formula, space group, case, method, remark, result, lab value
Fe3CoP4, Pm, "neutral Fe-on-P antisite (site 1 of 4), 32-atom cell, from the pure elements", PET-OMat-S (machine-learned potential), -, formation energy 2.33 eV, -
wurtzite AlP, -, -, HSE06, -, electronic permittivity 7.26; refractive index 2.69; birefringence 0.054; reflectance below the gap 0.210; electronic polarisability 6.64 Å³ per formula unit, "AlP (F-43m): refractive index = 2.97 (at the band-gap energy); AlP (zincblende, F-43m): electronic permittivity = 7.6 (300 K)"
Li₃CaCoN₃, "R3̄, No. 148", -, r²SCAN, -, mean Bader charge (Li) 0.86 e; mean Bader charge (Ca) 1.49 e; mean Bader charge (Co) 0.99 e; mean Bader charge (N) -1.68 e, -
MoPd₄Pt₄, "I4/mmm, No. 139", -, r²SCAN, -, permittivity at 633 nm (ε1) -18; permittivity at 633 nm (ε2) 42, -
CuMgPtO₄, "Imma, No. 74", -, r2SCAN+U, -, field gradient Vzz (Cu) -14.8 ×10²¹ V/m²; field gradient's asymmetry (Cu) 0.09; quadrupole coupling size (Cu) 78.5 MHz; highest NQR line (Cu) 39.3 MHz; field gradient Vzz (Mg) 0.31 ×10²¹ V/m²; field gradient's asymmetry (Mg) 0.79, -
GdBN₂, "R3̄c, No. 167", (011̄2) surface plane, "band alignment (HSE06, as a correction to r2SCAN+rVV10)", about 1.5 eV less on a face of like energy, barrier for electrons from InP by HSE06 at the most stable face 3.54 eV, -
ordered In₁.₅Al₀.₅O₃, "R3̄, No. 148", n-type conduction, r2SCAN + spin-orbit coupling, -, Seebeck coefficient at 300 K (doping 1e+18 per cm³) -315 μV/K; Seebeck coefficient at 300 K (doping 1e+19 per cm³) -137 μV/K; Seebeck coefficient at 300 K (doping 1e+20 per cm³) -36 μV/K, -
Mn₃Cu₄Ge₂, "P6̄2m, No. 189", "(101̄0) surface plane, 6.0 Å thick layer", PBEsol+DMFT, -, largest lasting moment of a d shell in the paramagnet 3.757 μB; largest instantaneous moment of a d shell 3.857 μB, -
amorphous As24Sb7Se69, -, -, r2SCAN+rVV10, a learned potential made the glass, harmonic heat capacity (500 K) 0.303 J/(g K); harmonic heat capacity (600 K) 0.304 J/(g K), -
Pd₈ZnP₂, "C2/m, No. 12", -, r²SCAN, -, field gradient Vzz (Zn) 1.62 ×10²¹ V/m²; field gradient's asymmetry (Zn) 0.85; quadrupole coupling size (Zn) 4.77 MHz; highest NQR line (Zn) 1.29 MHz; field gradient Vzz (P) -1.55 ×10²¹ V/m²; field gradient's asymmetry (P) 0.87, -
glassy Si₀.₆₅B₀.₃₅O₀.₆₄₄N₀.₇₈₇, -, -, r2SCAN+rVV10, a learned potential made the glass, harmonic heat capacity (500 K) 1.04 J/(g K); harmonic heat capacity (600 K) 1.12 J/(g K), -
PbZrS₃, "Pnma, No. 62", -, r²SCAN, -, mean phonon frequency (Pb) 58 cm-1; mean phonon frequency (Zr) 148 cm-1; mean phonon frequency (S) 231 cm-1, -
Th₂N₂S, "P3̄m1, No. 164", -, r²SCAN, -, strongest infrared line 365 cm-1; strongest infrared line's intensity 4693 km/mol; total infrared intensity 7705 km/mol; highest polar longitudinal frequency 609 cm-1, -
Nb₃O₂Br₂F₉, "P1̄, No. 2", -, HSE06, -, computed least direct gap 2.31 eV, -
Mg₂YSbO₆, "R3, No. 146", cell parameters taken from Mg₂YBiO₆, HSE06, -, mean distance to the nearest neighbour 2.043 Å; mean distance from the Sb site to its 6 nearest neighbours 2.012 Å, -
Y₁₁Mg₉Pd₄, "Cmmm, No. 65", -, r²SCAN, -, states at the Fermi level per eV per atom of its element (Y 4d) 1.33; states at the Fermi level per eV per atom of its element (Pd 4d) 0.089, -
Na₃Pa₂ZrTe₆, "C2/m, No. 12", -, r2SCAN+rVV10, -, states at Fermi level with spin-orbit coupling 0.58 per eV per atom, -
C₁₁H₁₅N₃OS, "P1̄, No. 2", -, r2SCAN+rVV10, -, distance to the next valence band 0.03 eV, -
Li₄RaAs₂, "R3̄m, No. 166", -, r2SCAN shifted to the HSE06 gap, -, refractive index at 589 nm (across c) 3.31; refractive index at 589 nm (along c) 3.67, -
Fe₄PtAl₅, "P4/mmm, No. 123", -, r²SCAN, -, resistivity times mean free path along worst axis 49.2 ×10⁻¹⁶ Ω m², -
ScRh₃(110)/cubic ZnS(110), -, -, r2SCAN+rVV10, this method failed a lab check: work of separation, work of separation 2.36 J/m², -
BaN₂, "C2/c, No. 15", -, r²SCAN, -, volume 18.6 Å³/atom, "volume = 18.39 Å³/atom (295 K, diffraction)"
half-Heusler LiAlGe, -, Al vacancy, r2SCAN with HSE06 band edges, further charges may be stable, unpaired electrons (charge -1) 2; unpaired electrons (charge -2) 1, -
Mn₂CoZn, "P4mm, No. 99", "biaxial ε∥ = -1.5%, (100) plane", r²SCAN, -, lowest optical phonon at the zone centre (negative if imaginary) 167.6 cm⁻¹, -